Values from experiment

formula & method & conventional cell volume [Å³] \\
\hline
C6H5O4N2F (Pc, 36 atoms per cell, 298 K, diffraction) & experiment & 393.4 \\
Mn2O3 (corundum, R-3c, hexagonal axes, Z = 6) & experiment & 310.6 \\
Pt (Fm-3m, 4 atoms per cell, 273 K, X-ray diffraction) & experiment & 60.31 \\
Mg(OH)2 (C6 type (CdI2), P-3m1, Z = 1) & experiment & 40.68 \\
CdS (wurtzite, P63mc, 4 atoms per cell, from (10-10) surface unit mesh, LEED intensity analysis) & experiment & 99.94 \\
MnBi (NiAs type, P63/mmc, Z = 2) & experiment & 97.87 \\
C3H10O5N2 (Pna21, Z = 4, 295 K, diffraction) & experiment & 663.5 \\
V2Ni3O8 (Cmce, 52 atoms per cell, 299 K, diffraction) & experiment & 556.5 \\